With r2SCAN+rVV10, we obtain for CuAu-ordered CuInTe2 a ΔE_hull of 0.0 meV per atom, a cohesive energy (E_coh) of 3.28 eV per atom, a calculated density of 6.03 g/cm^3 and a spin-orbit-corrected formation energy per atom of -0.322 eV per atom. Experiment gives CuInTe2 (I-42d) a cohesive energy of 2.78 eV per atom (mass spectrometry) and a formation enthalpy of -107.1 kJ/mol. Experiment gives CuInTe2 (chalcopyrite, I-42d) a density of 6.02 g/cm³. With r2SCAN meta-GGA, we obtain for Er2Co2Al in Immm a shear modulus of 34.5 GPa, an E-modulus of 91.9 GPa, a Poisson ratio (ν) of 0.33, a calculated density of 8.83 g/cm^3, an inverse volume compressibility of 88.4 GPa and a universal anisotropy factor AU of 0.59. Calculations on Ba2AuAs in Fm-3m with r2SCAN+rVV10 yield a cv at 298 K of 0.180 J/(g K). Calculations on Ca2Sn3O8 in C2/m with a hybrid's calculation of manganese's light (HSE06 ΔSCF on r2SCAN+U's structure, scaled to measurement) yield a photon energy of Mn(II) emission of 2.018 eV. With r2SCAN+rVV10 shifted to the HSE06 gap, we obtain for PbSn2I6 in R-3m a long-wavelength index of refraction of 2.57, an ion-clamped dielectric constant of 6.62, a refractive index at 589 nm of 2.83, a long-wavelength birefringence of 0.053, a refractive-index anisotropy at 589 nm of 0.082 and an energy at which direct absorption first reaches 1 per micrometre of 2.74 eV. Calculations on CaCu5-type LaCu5(10-10) in P6/mmm (terminated by Cu over 2 Cu and, on the other side, terminated by LaCu over Cu) with r2SCAN meta-GGA yield a mean specific surface energy of 1.22 J/m^2 and a mean direction-averaged surface stress (tensile positive) of 1.7 N/m. With r2SCAN+rVV10, we obtain for NaSrAuSe2 in P2/c a minimum gold–selenium bond distance d_min of 2.43 Å, a minimum sodium–selenium bond distance d_min of 2.93 Å and a minimum strontium–selenium bond distance d_min of 3.11 Å. Calculations on a random substitutional alloy of Gd0.5Y1.5O3 in Ia-3 with r2SCAN meta-GGA yield a mean Y–O NN distance of 2.29 Å and a mean Gd–O NN distance of 2.32 Å. Calculations on Sc2Cu2In in P4/mbm with r2SCAN meta-GGA yield an ε2 at 0.5 eV excluding the intraband (Drude) term of 37, an ε2 at 0.75 eV excluding the intraband (Drude) term of 35, an ε2 at 1 eV excluding the intraband (Drude) term of 35, an ε2 at 1.25 eV excluding the intraband (Drude) term of 24, an ε2 at 1.5 eV excluding the intraband (Drude) term of 16 and an ε2 at 2 eV excluding the intraband (Drude) term of 15. Calculations on InAlPSb in P3m1 with BLYP yield a ΔEf of -0.38 eV per atom. With r2SCAN meta-GGA, we obtain for AgBS2 in I-42d (at 300 kelvin) a frequency ω at which the normalized cumulative κL of 100 nm grains reaches 50% of 63 1/cm and a frequency ω at which the normalized cumulative κL of 100 nm grains reaches 90% of 329 1/cm. Calculations on EuHfS3 in Pnma with r2SCAN meta-GGA yield a cell volume per atom of 22.6 Å3/atom.